{"compound": "K2CuAuS4", "space_group": "#38", "system": "element: Cu", "method": "harmonic phonons in HSE06 (as a correction to r²SCAN's)", "ω_upper/ω_lower of the lowest phonon gap (HSE06, 1 if none)": 1.07, "HSE06 zero-point energy [meV atom⁻¹]": 33.4, "lattice vibrational entropy at 298 K from HSE06 harmonic phonons [J/(mol K)]": 292.0, "isochoric phonon heat capacity at 298 K (harmonic, HSE06 hybrid functional) [J/(mol K)]": 183.2, "centroid of the Cu partial vibrational density of states (VDOS) in HSE06 [cm⁻¹]": 210, "average Cu force constant calculated with the HSE06 hybrid functional [N/m]": 235}
{"compound": "B20 manganese monogermanide (MnGe)", "method": "PBEsol+DMFT", "coefficient of the T-linear term in the electronic heat capacity [mJ/(mol K²)]": 20.28, "lab value": "Sommerfeld coefficient = 16 mJ/(mol K²)"}